Simulation summary

Calculations on Nd₂Ir₂O₇ (neodymium iridate) (Fd3̄m, No. 227) with r2SCAN yield a volume per atom of 13 Å3/atom.
With r2SCAN, we obtain for CsBe2F5 (P4132) a volume per atom of 15 Å3/atom. In the lab, it shows a volume of 15.62 Å³/atom (diffraction).
Calculations on NbTi₂NiN₅ (C2/m, No. 12) with r2SCAN yield a volume per atom of 11 Å3/atom.
With PBEsol, we obtain for Pb2Hg4Se3S3 (P1) (+2% biaxial strain in the (001) plane) a volume per atom of 29 Å3/atom.
Calculations on ZrS₂ (zirconium disulfide) (P6₃mc, No. 186) with r2SCAN+rVV10 yield a volume per atom of 23 Å3/atom.
Calculations on In₃CdMg₄ (P4/mmm, No. 123) with r2SCAN yield a volume per atom of 22 Å3/atom.
Calculations on CoN (F-43m) (+1% biaxial strain in the (110) plane) with CHGNet 0.3.0 (machine-learned potential) yield a volume per atom of 10 Å3/atom.
With r2SCAN, we obtain for Ga₂Ru₃Mo₃ (R3m, No. 160) a volume per atom of 14 Å3/atom.
With r2SCAN, we obtain for HoCr2Si2 (I4/mmm) a volume per atom of 17 Å3/atom. In the lab, it shows a volume of 16.07 Å³/atom (diffraction).
With r2SCAN+rVV10, we obtain for Sc2TiTe4 (C2/m) a volume per atom of 28 Å3/atom.
Calculations on ordered Ba₀.₃₇₅Sr₀.₆₂₅Si₂ (Pm, No. 6) with r2SCAN yield a volume per atom of 28 Å3/atom.
With r2SCAN, we obtain for Cu2Al2SeSTe2 (C2) a volume per atom of 24 Å3/atom.
Calculations on CaBaGeS₄ (P2₁/m, No. 11) with PBEsol yield a volume per atom of 25 Å3/atom.
Calculations on SnCaS₂ (P4/mmm, No. 123) with SCAN yield a volume per atom of 24 Å3/atom.
With PBEsol, we obtain for CaMgLa2 (Pmm2) a volume per atom of 32 Å3/atom.
Calculations on TiTa2Mn (P4/mmm) with PBEsol yield a volume per atom of 15 Å3/atom.